compound, space group, system, method, remark, result, experiment
LaBiO₃, R3̄, under 2 GPa pressure, r²SCAN, -, lowest optical phonon at the zone centre (negative if imaginary) 98.42 cm⁻¹; mean electronic relative permittivity 5.032; long-wavelength refractive index (mean over directions) 2.243; birefringence (extraordinary less ordinary index) -0.077, -
CdIrTeO6, P-31c, -, r²SCAN, -, calculated least direct gap 0.25 eV, -
SrSc2O4, Pnma, "F on O's site, site 4c at 0.38 0.25 0.52, in the growth that favours it most", r2SCAN with HSE06 band edges, further charges may be stable, formation energy with Fermi level at valence band top (charge +1) -3.74 eV; formation energy with Fermi level at valence band top (charge 0) 1.30 eV, -
Zn₄MnS₅, P3m1, T/K = 300, r²SCAN, -, lattice thermal conductivity (a) 22 W/(m K); lattice thermal conductivity (b) 22 W/(m K); lattice thermal conductivity (c) 14 W/(m K), -
SbS2, C2/m, holes, HSE06 + spin-orbit coupling, -, Seebeck coefficient at 300 K (doping 1e+18 per cm³) 496 μV/K; Seebeck coefficient at 300 K (doping 1e+19 per cm³) 302 μV/K; Seebeck coefficient at 300 K (doping 1e+20 per cm³) 132 μV/K; Seebeck coefficient at 300 K (doping 1e+21 per cm³) 57 μV/K, -
RbSrNbO₄, P2₁/m, -, HSE, -, calculated least direct gap 5.65 eV; calculated band gap with spin-orbit coupling 5.63 eV, -
alpha-AgSbS2, C2/c, -, r2SCAN + spin-orbit coupling, -, undoped Seebeck coefficient with scattering by density of states (900 K) -774 μV/K, -
spinel ZnSc₂S₄, -, -, r2SCAN + spin-orbit coupling, -, valence split off energy 0.088 eV; valence spin splitting 0.00 meV; valence spin splitting coefficient α 0.00 eV Å; conduction spin splitting 0.00 meV; conduction spin splitting coefficient α 0.00 eV Å, -
RuCoNi₂Al₄, P4/mmm, "neutral Ni-on-Co antisite, 32-site supercell, all Δμ = 0 relative to the elemental phases", r²SCAN, -, formation energy -0.1 eV, -
Fe₅Ge, P3̄m1, "(0001) surface plane, a half layer of Ge termination above Fe", r²SCAN, -, surface energy 1.9 J/m2, -
ZrRu(110) (Pm3̄m) on SrWO₄(001) (I4₁/a), -, -, r2SCAN+rVV10, -, shortest distance across 2.05 Å; interface dipole 1.01 eV, -
PtBe₄Al, P6₃mc, (101̄0) surface plane, r²SCAN, -, surface energy 1.6 J/m2, -
Al4CO4, Cmc21, -, r²SCAN, -, largest n3r 2.41 pm/V; largest n3r over the permittivity along the field 0.38 pm/V, -
Sr₉Sn₃N₂, P3̄m1, -, r²SCAN, -, mean Bader basin volume (Sr) 22.5 Å³; mean Bader basin volume (Sn) 62.5 Å³; mean Bader basin volume (N) 20.0 Å³, -
ScNbC₂, P6₃/mmc, -, r²SCAN, -, plasma frequency 3.45 eV; rms Fermi velocity 5.79 ×10⁵ m/s; resistivity times mean free path 24.5 ×10⁻¹⁶ Ω m²; lowest plasma frequency 3.10 eV; highest plasma frequency 4.05 eV; resistivity times mean free path along best axis 18.9 ×10⁻¹⁶ Ω m², -
KNOF₂, Pnma, -, r²SCAN, -, gap slope with pressure 8.9 meV/GPa; calculated gap slope with log volume -0.16 eV; calculated least direct gap slope with log volume -0.05 eV; hydrostatic bulk modulus 17.6 GPa, -
C₇H₅O₂I, P2₁, -, r2SCAN+rVV10, -, "electrons per atom (filled shells, C 2p) 2.7; band centre from the valence band top (filled shells, C 2p) -5.47 eV; electrons per atom (filled shells, H 1s) 0.6; band centre from the valence band top (filled shells, H 1s) -6.17 eV; electrons per atom (filled shells, O 2p) 4.6; band centre from the valence band top (filled shells, O 2p) -4.14 eV", -
Na₄AlCr₃O₈, R3̄m, -, r2SCAN+U, -, mean Bader basin volume (Na) 7.4 Å³; mean Bader basin volume (Al) 3.3 Å³; mean Bader basin volume (Cr) 7.8 Å³; mean Bader basin volume (O) 12.9 Å³, -
CaTi(BO₃)₂, R3̄, electrons in the conduction band, r2SCAN + spin-orbit coupling, "The electrons are so heavy that they may hop rather than move in bands, which the calculation assumes", Seebeck coefficient at 900 K (doping 1e+18 per cm³) -915 μV/K; Seebeck coefficient at 900 K (doping 1e+19 per cm³) -716 μV/K; Seebeck coefficient at 900 K (doping 1e+20 per cm³) -518 μV/K; Seebeck coefficient at 900 K (doping 1e+21 per cm³) -319 μV/K, -
Sc₄CoIn, Immm, -, r²SCAN, -, mean Bader basin volume (Sc) 14.6 Å³; mean Bader basin volume (Co) 25.0 Å³; mean Bader basin volume (In) 44.4 Å³, -
RuO₂, Pbcn, -, r²SCAN, -, Neel temperature 356 K; mean field temperature 471 K; Curie Weiss temperature -302 K; magnon bandwidth 235 meV; fastest magnon speed 66 km/s; slowest magnon speed 43 km/s, -
Pd₅S₂, C2/c, -, r²SCAN, -, interband ε2 (3 eV) 11; interband ε2 (5 eV) 5.4, -
Li2ScBS4, I-4, -, GGA-PBEsol, -, bulk modulus 49 GPa, -
C16H28CoN10O10, P-1, -, r2SCAN+rVV10, -, field gradient Vzz (Co) 11.4 ×10²¹ V/m²; field gradient's asymmetry (Co) 0.61; quadrupole coupling size (Co) 116 MHz; highest NQR line (Co) 23.9 MHz, -
BO, Immm, -, r²SCAN, -, calculated band gap 3.4 eV, -
C₁₁H₁₀Cl₂CuIN₂S₂, P1̄, "(010) surface plane, H termination above S, C and CHS", r2SCAN+rVV10, -, tensile surface stress averaged over directions 0.1 N/m, -
Fe9Co7, Pm-3m, -, r2SCAN + spin-orbit coupling, -, spin magnetisation 2.46 T, -
PbBi₆S₁₀, R3̄m, -, r2SCAN+rVV10, -, hole mass (in the ab plane) 0.72 m_e; hole mass (along c) 3.8 m_e, -
Sc₄Pt₇Ga₆, Im3̄m, -, r²SCAN, -, elastic constant (C11) 275 GPa; elastic constant (C12) 102 GPa; elastic constant (C44) 90.6 GPa, -
B11 TiAu, P4/nmm, ε_biax = +1% in the (001) plane, BEEF-vdW, -, volume 18 Å³/atom, unstrained TiAu (Pm-3m): volume = 17.23 Å³/atom (diffraction)
BaLaAuSeS₂, Cmcm, "K substitutional on Ba, at the defect's most favorable μ limit", r2SCAN+rVV10 with HSE06 band edges, further charges may be stable, formation energy with Fermi level at valence band top (charge +1) 1.82 eV; formation energy with Fermi level at valence band top (charge 0) 0.91 eV; formation energy with Fermi level at valence band top (charge -1) 1.03 eV, -
Zr(HPO4)2·H2O, P21/c, -, HSE, -, calculated band gap 6.8 eV, -